DFT results

Formula & Symmetry & System & Functional & Remark & Result & experiment \\
\hline
PdNiLa$_3$ & P2$_1$/m & - & DFT-r2SCAN & - & D(E$_F$) 0.84 per eV per atom & - \\
BaCl2 & P42/mnm & - & r2SCAN+rVV10 & - & total magnetic moment per atom 0.00 μ_B/atom & - \\
Ba3SrNb2O9 & P63/m & - & DFT-r2SCAN & - & C$_{11}$ 164 GPa; C$_{12}$ 76.4 GPa; C$_{13}$ 63.0 GPa; C$_{33}$ 104 GPa; C$_{44}$ 38.2 GPa & - \\
Ti$_8$Sr$_5$Ba$_3$O$_{24}$ & P4/mmm & - & DFT-r2SCAN & - & m* of holes parallel to the (001) plane 1.9 mₑ; c-axis hole effective mass 2.0 mₑ & - \\
CrAlMgO$_4$ spinel & Imma & - & r2SCAN+U & - & ρ 4.00 g/cm^3; energy above the lowest-energy combination of other phases 2 meV per atom & - \\
cubic zinc selenide (110)/tetragonal InGaAs$_2$ (112) [zincblende (110)] junction & - & - & r2SCAN+rVV10 & - & work of separation W$_{sep}$ 1.24 J m⁻²; smallest cross-interface atomic separation 2.42 Å; interface dipole (ID) 0.148 eV & - \\
VNa$_2$KO$_4$ & I$\bar{4}$2m & - & DFT-HSE06 & without LO-TO splitting & highest optical phonon frequency at Γ 859 cm^-1 & - \\
alpha-GeTe & R3m & +2% uniaxial strain along [11-20] & DFT-PBEsol & - & lowest q = 0 optical phonon frequency ν$_{opt}$ (minus sign if imaginary) 57.85 cm^-1; average κ$_L$ at room temperature 3.461 W m⁻¹ K⁻¹; phonon thermal conductivity perpendicular to the c-axis at room temperature 3.757 W m⁻¹ K⁻¹; c-axis component of the lattice thermal conductivity tensor at room temperature 2.868 W m⁻¹ K⁻¹; orientation-averaged phonon thermal conductivity at room temperature for isotopically pure material 3.531 W m⁻¹ K⁻¹ & GeTe (rhombohedral, R3m): thermal conductivity = 8 W/(m K) (300 K, total, p-type with high carrier concentration); unstrained GeTe (R3m): thermal conductivity = 2.04 W/(m K) (lattice part), thermal conductivity = 1.75 W/(m K) (polycrystal, 295 K, less the electrons' part, laser flash) \\
ZnCd$_2$MgSe$_4$ & I$\bar{4}$ & Li at the Zn position ($\mathrm{Li_{Zn}}$) & DFT-HSE06 & - & ε(+1/-1) − E$_v$ 0.32 eV; E$_c$ − ε(+1/-1) 1.91 eV & - \\
Zn$_3$NiBa$_4$ & Pmm2 & - & DFT-r2SCAN & - & hyperbolic window width 0.00 eV; mean interband ε″ (800–2500 nm) 33 & - \\
TlBa$_2$PCl$_2$ & P$\bar{6}$m2 & - & DFT (LDA) & doubtful & hole eff. mass (directional harmonic avg.) 1.077 mₑ & - \\
W$_2$ZrO$_8$ & C2/m & - & r2SCAN+rVV10 & - & Pugh ratio (K/G) 1.07; longitudinal speed of sound 3.49 km/s; v$_t$ 2.25 km/s; Debye velocity 2.47 km/s; Debye temperature (Θ$_D$) 303 K; minimum lattice thermal conductivity 0.76 W m⁻¹ K⁻¹ & W2ZrO8 (P213): Debye temperature = 311 K (calorimetric, low-temperature heat capacity) \\
AuBaF$_4$ & I4/mcm & - & DFT-r2SCAN & - & electron effective mass m* 30.00 mₑ & - \\
β-MgPd3 & Pm-3m & - & DFT-r2SCAN & - & interband ε$_2$ at 0.5 eV 58; interband ε$_2$ at 0.75 eV 47; interband ε$_2$ at 1 eV 28; interband ε$_2$ at 1.25 eV 17; interband ε$_2$ at 1.5 eV 17; interband ε$_2$ at 2 eV 16 & - \\
In$_4$Rh$_2$LaBa & Amm2 & - & DFT-r2SCAN & - & resistivity × MFP, worst axis 27.0 ×10⁻¹⁶ Ω m² & - \\
MgBa$_3$Si$_2$O$_8$ & P$\bar{3}$ & - & DFT-r2SCAN & - & ω$_{max}$ 1044 cm^-1; frequency of the highest longitudinal optical (LO) mode at the Γ point 1044 cm^-1; mean vibrational frequency 376 cm^-1; first-moment Debye temperature 721 K; largest gap in the vibrational density of states (VDOS) 282 cm^-1; zero-point vibrational energy 69.9 meV per atom & - \\
In2AsSe & P-3m1 & no spin & r2SCAN+rVV10 & - & formation energy -0.47 eV per atom & - \\
Ca$_2$SiTeSe$_3$ & Amm2 & - & DFT-PBEsol & - & V/N 27.5 A^3/atom & - \\
uranium molybdenum oxide (UMoO4) & Cmmm & - & r2SCAN+U & - & EFG tensor eigenvalue V$_{zz}$ for Mo 6.21 ×10²¹ V/m²; (V$_{xx}$ − V$_{yy}$)/V$_{zz}$ at the Mo site 0.63; magnitude of the Mo quadrupole coupling constant 3.30 MHz; highest nuclear quadrupole resonance frequency of molybdenum 0.929 MHz & - \\
VNi12As3 & P4/mmm & - & DFT-r2SCAN & - & μ_V 0.25 μ_B & - \\
In$_4$HgPd & P4/mmm & - & DFT-r2SCAN & - & D(E) averaged from about 0.2 eV below to about 0.2 eV above E$_F$ 0.344 states/eV per atom; Voigt–Reuss–Hill shear modulus 20.75 GPa; Hill Young's modulus E$_H$ 55.60 GPa; stiffness matrix element C11 92.78 GPa; stiffness matrix element C12 43.43 GPa; stiffness matrix element C13 45.71 GPa & - \\
Ta4GaAl & P4/mcc & - & DFT-r2SCAN & - & EFG tensor eigenvalue V$_{zz}$ for Ta -10.1 ×10²¹ V/m²; (V$_{xx}$ − V$_{yy}$)/V$_{zz}$ at the Ta site 0.56; magnitude of the Ta quadrupole coupling constant 777 MHz; highest nuclear quadrupole resonance frequency of tantalum 161 MHz; EFG tensor eigenvalue V$_{zz}$ for Ga 6.74 ×10²¹ V/m²; (V$_{xx}$ − V$_{yy}$)/V$_{zz}$ at the Ga site 0.00 & - \\
Ag$_2$GeTeO$_6$ & P$\bar{3}$1c & for T = 600 K & DFT-r2SCAN & - & median group velocity v$_g$ of the heat carriers in the direction of maximum thermal conductivity 1.8 km/s; median lifetime of heat-carrying phonons along the direction of highest thermal conductivity 0.61 ps & - \\
La$_4$O$_4$S$_3$ & Amm2 & - & DFT-r2SCAN & - & single-axis rms displacement u$_{rms}$ (La, 298 K) 0.075 Å; single-axis rms displacement u$_{rms}$ (O, 298 K) 0.086 Å; single-axis rms displacement u$_{rms}$ (S, 298 K) 0.106 Å & - \\
Cu$_2$NiLa$_2$ & C2/m & - & DFT-r2SCAN & - & resistivity × MFP, worst axis 29.2 ×10⁻¹⁶ Ω m² & - \\
Ga2Ge & Cmce & - & DFT-r2SCAN & - & formation energy 0.13 eV per atom & - \\
SnCa$_2$SbO$_6$ & P2$_1$/m & - & DFT-r2SCAN & - & absorption cross section per unit volume of a small sphere in water from 400 to 700 nm 9.0 μm²/μm³; absorption cross section per unit volume of a small sphere in water from 700 to 1350 nm 12 μm²/μm³ & - \\
Ir$_6$YSi$_4$ & P$\bar{6}$m2 & - & DFT-r2SCAN & - & formation energy -0.92 eV per atom & - \\
NaAlGe3O8 & R-3m & - & DFT-HSE06 & - & E (HSE06) 245 GPa; G$_{HSE06}$ 100 GPa; bulk modulus calculated with the HSE06 hybrid functional 145 GPa; E/ρ 50.6 GPa cm³/g & - \\
Sn$_2$Zn$_4$Cd$_5$Mg & I4/mmm & - & DFT-PBEsol & - & D(E) averaged from about 0.4 eV below to about 0.4 eV above E$_F$ 0.339 states/eV per atom; frequency of the highest optical mode at Γ in the computed cell 212.7 cm^-1 & - \\
V$_2$CdZnCu$_2$O$_8$ & C2/m & (001) in-plane biaxial strain of +4.5%, no out-of-plane cell relaxation & DFT-r2SCAN & - & lowest q = 0 optical phonon frequency ν$_{opt}$ (minus sign if imaginary) 25.38 cm^-1; mean high-frequency relative permittivity 5.758; polarization-averaged long-wavelength refractive index 2.400 & - \\
amorphous Si2Tm2O7 on 4H-SiC & - & - & r2SCAN with hybrid band edges & a learned potential made the glass; 4f levels left out & VBO (hole barrier) 2.638 eV & - \\